First-principles data

According to r²SCAN, BaBi2O5 (Cmcm) has a Bader volume averaged over Ba sites of 26.3 Å^3, a Bader volume averaged over Bi sites of 16.5 Å^3 and a Bader volume averaged over O sites of 16.4 Å^3.
At the HSEsol+SOC level, intermetallic WPt$_{2}$Ni (#47) shows a density of states within about 0.2 eV of the Fermi energy of 0.494 states/eV per atom and an average v$_{F}$ of 6.066 10⁵ m/s.
According to r²SCAN + spin-orbit coupling, V2CrMn5B2 (P4/mbm) has a magnetocrystalline anisotropy coefficient of 1.43 MJ/m³, a magnetic anisotropy energy (MAE) of 0.12 meV per magnetic atom, an anisotropy field of 6.2 T, a hardness parameter κ of 2.33, a theoretical (BH)_max of 66 kJ/m³ and a spin magnetization μ₀M of 0.58 T.
According to r²SCAN, radium neptunium americium oxide (Ra$_{2}$NpAmO$_{6}$) (#225) has a ΔE$_{f}$ of -3.19 eV per atom.
At the r²SCAN level, strontium calcium palladium oxide (Sr$_{8}$Ca$_{7}$PdO$_{16}$) (#2) shows a volumetric mass density of 4.50 g/cm³, an energy above the convex hull of competing phases of 99 meV/atom and a cohesion energy of 5.31 eV per atom.
At the r²SCAN+rVV10 level, the YSi (111) [Cmcm]/AgInO$_{2}$ (01-12) [R-3m] interface shows a smallest cross-interface atomic separation of 1.70 angstrom and a dipole-induced potential shift at the interface of -0.674 eV.
According to HSE06+BSE, strontium silver rhodium hydride (SrAgRhH$_{6}$) (#216) has an index of refraction n at a wavelength of 589 nm accounting for electron-hole attraction of 2.400.
According to r²SCAN, CaRh3P2 (C2/m) has an incompressibility of 167 GPa.
At the r²SCAN level, intermetallic MnAu$_{4}$Sn (#123) shows an occupation n_3d per Mn atom of 5.4, a normalized first moment of the occupied Mn 3d projected density of states about E$_{F}$ of -3.50 eV, an occupation n_5d per Au atom of 9.7, a normalized first moment of the occupied Au 5d projected density of states about E$_{F}$ of -4.73 eV, an occupation n_5s per Sn atom of 1.7 and a normalized first moment of the occupied Sn 5s projected density of states about E$_{F}$ of -6.97 eV.
In the lab, CrB2 (P6/mmm) shows a bulk modulus of 230 GPa (powder, high-pressure X-ray diffraction). According to HSE06, Reuss's bound, as under hydrostatic pressure, AlB2-type CrB2 (P6/mmm) has an incompressibility of 232 GPa.
At the r²SCAN level, praseodymium rhenium oxide (Pr$_{2}$ReO$_{5}$) (#87) (remark: 4f levels left out) shows an E above hull of 0.0 meV/atom, a volumetric mass density of 7.71 g/cm³ and a DFT+SOC formation energy of -2.955 eV per atom.
In experiments on TiNiSn (F-43m), the thermal conductivity is 6.9 W/(m K) (half-Heusler, 298 K, lattice part, as cast, electronic part subtracted by Wiedemann-Franz). According to Boltzmann equation in r²SCAN, half-Heusler TiNiSn (F-43m) has a Wigner coherence term as a fraction of the total lattice thermal conductivity at 300 K (r2SCAN, Boltzmann transport) of 0.00 %, a highest-to-lowest directional ratio of lattice thermal conductivity κ$_{l}$ at 300 K obtained by solving the BTE with r2SCAN force constants of 1.00, a smallest principal value of the lattice thermal conductivity tensor at 300 K from the Boltzmann transport equation with r²SCAN of 17.69 W/(m K), an average frequency-normalised phonon linewidth at 300 K (Boltzmann transport, r2SCAN) of 0.60 % and a r²SCAN-calculated mean κ$_{ph}$ at 300 K of 17.69 W/(m K).
According to HSE06 with r²SCAN's spin-orbit shift, the 2D heterostructure In2Se3-tet/HfS$_{3}$ has a calculated bandgap of HfS$_{3}$ of 1.937 eV and a calculated bandgap of In$_{2}$Se$_{3}$-tet of 1.504 eV.
At the r²SCAN level, intermetallic PdPtCuIn (#47) shows a rigidity modulus of 65.2 GPa, a Young modulus of 173 GPa, a Poisson's ratio of 0.33, a volumetric mass density of 13 g/cm³, a bulk modulus of elasticity of 171 GPa and an elastic anisotropy (universal index) of 0.43.
According to r²SCAN+rVV10 with HSE06 band edges, P63/mcm Ti5Si3(10-10) on I23 Bi12GeO20(110) (remark: this method failed a lab check: a barrier's change between two metals on one substrate) has a hole Schottky barrier of 2.18 eV.
According to HSE, Al5BN6 (P31m) (+3% uniaxial strain along [0001]) has a calculated minimum direct band gap of 5.865 eV.
At the r²SCAN level, intermetallic Mn$_{3}$Pd$_{4}$Ga (#139) shows a rigidity modulus of 63.3 GPa, a Young modulus of 166 GPa, a Poisson's ratio of 0.31, a volumetric mass density of 9.32 g/cm³, a bulk modulus of elasticity of 145 GPa and an elastic anisotropy (universal index) of 0.90.
According to GGA-PBEsol, nickel cobalt germanide (NiCo$_{6}$Ge) (#187) (biaxial ε$_{∥}$ = +1.5%, (0001) plane) has a magnetization M of 1.17 Bohr magnetons per atom.
According to r²SCAN, bismuth oxide (Bi$_{25}$O$_{38}$) (#1) has a N$_{v}$ at 300 K of 3.5e+20 cm^-3, a valence-band separation E$_{v1}$ − E$_{v2}$ within the VBM spin channel of 0.51 eV and an energy distance to the opposite-spin VBM of 0.56 eV.
At the r²SCAN level, Ni4GeSi3 (Pm) shows an average net Bader charge per Ni atom of -0.42 e, an average net Bader charge per Ge atom of 0.18 e and an average net Bader charge per Si atom of 0.49 e.
According to r²SCAN, Ag$_{10}$Si$_{3}$S$_{11}$ (#2) has a m$_{h}$* (16° from a) of 0.85 m0, a hole mass along an axis tilted 2° from [10−1] of 2.1 m0 and a hole mass 3° off the (010) normal of 13 m0.
At the r²SCAN level, zinc manganese oxide (ZnMn$_{4}$O$_{8}$) (#166) shows a volume of 11.1 Å3/atom.
According to HSE, SnGeO$_{3}$ (#148) has a volume of 16.2 Å3/atom.
According to r²SCAN, intermetallic MnGa (#12) has a rigidity modulus of 52.1 GPa, a Young modulus of 132 GPa, a Poisson's ratio of 0.26, a volumetric mass density of 7.24 g/cm³, a bulk modulus of elasticity of 92.2 GPa and an elastic anisotropy (universal index) of 1.6.